tetragonal Y$_{2}$MgPd$_{5}$Zn$_{2}$ (space group P4/mbm) was studied in DFT-r2SCAN, where its real part of the dielectric function at 633 nm equals -9.3 and its Im(ε) at 633 nm equals 14.
Within DFT-r2SCAN, LuCuSn (space group P63/mmc) is found to have a plasma frequency of 3.64 eV, an rms Fermi velocity ⟨v_F²⟩^(1/2) of 5.96 ×10⁵ m/s, a product of electrical resistivity ρ and carrier mean free path λ of 23.8 ×10⁻¹⁶ Ω m², a plasma frequency along the direction where it is lowest of 2.55 eV, an ω$_{p}$,max of 4.07 eV and a ρλ along the most favorable axis of 20.3 ×10⁻¹⁶ Ω m².
Within DFT-r2SCAN, RhS2 (space group Pa-3) is found to have a number of electrons in occupied 4d states per Rh atom of 8.0, a rhodium 4d band centre (filled states only, Fermi level at zero) of -3.61 eV, a number of electrons in occupied 3p states per S atom of 4.1 and a sulfur 3p band centre (filled states only, Fermi level at zero) of -5.90 eV.
Within r2SCAN+rVV10, rhombohedral K$_{4}$Y$_{3}$SbSe$_{8}$ (space group R-3m) is found to have a phonon cutoff frequency of 229 cm-1, a highest Γ-point LO phonon wavenumber of 229 cm-1, an average phonon frequency of 127 cm-1, a Debye temperature from the mean phonon frequency of 244 K, a width of the largest phonon bandgap of 0 cm-1 and a zero-point energy correction of 23.7 meV atom⁻¹.
Within r2SCAN+rVV10, TlAg2TeBr8 (space group P2/m) is found to have a 6s-projected local density of states at the Fermi level per eV per thallium atom of 0.54, a 6p-projected local density of states at the Fermi level per eV per thallium atom of 0.020, a 4d-projected local density of states at the Fermi level per eV per silver atom of 0.067, a 5s-projected local density of states at the Fermi level per eV per tellurium atom of 0.006, a 5p-projected local density of states at the Fermi level per eV per tellurium atom of 0.022 and a 4p-projected local density of states at the Fermi level per eV per bromine atom of 0.13.
Within DFT-r2SCAN, monoclinic Ca$_{2}$GaAl$_{2}$ (space group C2/m) is found to have a bare Drude plasma energy of 3.06 eV, a minimum unscreened ħω_p over polarizations of 2.01 eV, a lowest volume plasmon energy E$_{p}$ of 12.40 eV, an opaque-surface solar absorptance α$_{sol}$ of 43 %, a luminous transmittance of a 10 nm thick film of 19 % and a spectral extent of optical hyperbolicity of 0.00 eV.
Within DFT-HSE06, monoclinic Zn$_{2}$As$_{2}$O$_{7}$ (space group C2/m) is found to have a calculated E$_{gap}$ of 4.21 eV.
When CuGaS2 (I-42d) is measured, the band gap is 2.5 eV (10 K, free-exciton photoluminescence). Within HSEsol, chalcopyrite CuGaS$_{2}$ is found to have a calculated smallest direct gap of 2.20 eV.
Within MACE-MPA-0 (machine-learned potential), SrAu2In (space group P63/mmc) is found to have a G$_{VRH}$ of 18.60 GPa, a Young's modulus (Voigt–Reuss–Hill average) of 49.01 GPa, an elastic modulus C$_{11}$ of 83.38 GPa, an elastic modulus C$_{12}$ of 49.26 GPa, an elastic modulus C$_{13}$ of 33.67 GPa and an elastic modulus C$_{33}$ of 42.03 GPa.
Within mBEEF, monoclinic Li$_{3}$UO$_{4}$ (space group P2/c) is found to have a magnetic moment of 0.12 μB per atom.
rhombohedral ZnNiF$_{6}$ (space group R-3) was studied in r2SCAN+U, where its dimensionless Fröhlich coupling strength for electrons equals 4.12, its electron-polaron binding energy E$_{b}$ equals 197 meV, its Fröhlich polaron coupling constant for holes equals 4.79, its polaron binding energy E$_{p}$ (holes) equals 231 meV and its average ħω_LO equals 45 meV.
hexagonal La$_{3}$CSb (space group P6$_{3}$/mmc) was studied in r2SCAN+rVV10 (remark: metallic, and in good metals electrons carry most of the heat), where its Pugh's ductility index (B/G) equals 1.83, its longitudinal speed of sound equals 3.54 km/s, its transverse sound velocity equals 1.99 km/s, its average sound velocity equals 2.21 km/s, its Debye temperature equals 219 K and its glass limit of κ$_{lat}$ equals 0.46 W/mK.
orthorhombic TiVWSi$_{6}$ (space group Fmm2) was studied in DFT-HSE06, where its calculated E$_{gap}$ equals 0.00 eV.
A substitutional nitrogen impurity at the oxygen site in β-PbO (space group Pbcm) (in the growth that favours it most) was studied in r2SCAN+rVV10 with HSE06 band edges, where its formation energy E$_{f}$ of the defect with charge +2 for a Fermi level at the top of the valence band equals 1.05 eV, its formation energy E$_{f}$ of the defect with charge 0 for a Fermi level at the top of the valence band equals 3.11 eV and its formation energy E$_{f}$ of the defect with charge -1 for a Fermi level at the top of the valence band equals 4.25 eV.
orthorhombic GaIrS (space group Pmn2$_{1}$) was studied in r2SCAN shifted to the HSE06 gap, where its calculated excess of the optical onset over the energy gap equals 0.29 eV, its absorption threshold for vertical transitions at α = 10 μm⁻¹ equals 1.80 eV, its α at 589 nm (direct transitions only) equals 29 per μm and its theoretical maximum power conversion efficiency of a 0.5 μm thick solar cell from direct absorption equals 23.6 %.
Within r2SCAN+rVV10, a (310) slab of tetragonal Sc$_{4}$ZrN$_{5}$ (space group I4/m) is found to have a surface energy per unit area of 1.68 J/m^2.